DFT results

NaFePd2O6 [C2/m, #12], compare: mixture
functional: RPBE
electronic band gap from the Hammer–Hansen–Nørskov (RPBE) functional: 0.11 eV

rhombohedral antimony [R-3m, #166], at 1 GPa
functional: PBEsol+SOC
remark: doubtful
average DOS within approximately ±0.2 eV of the Fermi level: 0.092 states/eV per atom

CsCl-type TiFe
functional: DFT (PBEsol)
average DOS within approximately ±0.2 eV of the Fermi level: 0.305 states/eV per atom
avg. Fermi velocity v_F: 4.604 10⁵ m/s
Voigt–Reuss–Hill shear modulus: 101.0 GPa
isotropic Young's modulus in the Voigt–Reuss–Hill (VRH) scheme: 261.2 GPa
second-order elastic constant C11: 414.9 GPa
second-order elastic constant C12: 107.9 GPa
lab value: C11 = 310 GPa (B2 (CsCl type), ultrasonic resonance and velocity), C12 = 86 GPa (B2 (CsCl type), ultrasonic resonance and velocity)

ScIn3N4 [P3m1, #156]
functional: PW91
calculated direct gap E_g,dir: 0.641 eV

CsNaThF6 [F-43m, #216]
functional: HSE06 hybrid DFT
cell volume per atom: 22 Å³/atom

HfTaNbO7 [P1, #1]
functional: HSE06 with spin-orbit coupling
calculated bandgap energy: 3.7 eV

MoNbS4 [P-6m2, #187], neutral sulfur vacancy (next to 3 Nb), 24-atom cell
functional: PBE+D3(BJ)
average outward relaxation of the first-neighbor shell around the defect: 0.126 Å
maximum host-atom displacement: 0.271 Å

AuIrF8 [P2/m, #10]
functional: DFT (PBE)
largest atom-resolved magnetic moment: 0.83 μB
μ_0M_s: 0.14 T
magnitude of the spin polarisation of the Fermi-level density of states: 69 %
energy advantage of parallel spin alignment over the best alternative arrangement: 0.0 meV per magnetic atom

PaCoRuSi2 [I-4m2, #119]
functional: r2SCAN meta-GGA
volumetric mass density: 9.61 g cm⁻³
signed distance to the hull of all other phases (positive above): 40 meV per atom
energy of cohesion: 6.11 eV per atom
total DOS at the Fermi energy: 0.66 per eV per atom

Ta6SnSi [Pm-3, #200]
functional: r2SCAN meta-GGA
volumetric mass density: 14.55 g cm⁻³
signed distance to the hull of all other phases (positive above): 121 meV per atom
energy of cohesion: 7.12 eV per atom
total DOS at the Fermi energy: 1.23 per eV per atom

NbSiC2 [P-4m2, #115]
functional: AM05
remark: doubtful: it includes the strain energy of another functional's geometry
formation energy from the elements: 0.3 eV per atom

GdW2N4 [Pc, #7]
functional: r2SCAN meta-GGA
cell volume per atom: 13 Å³/atom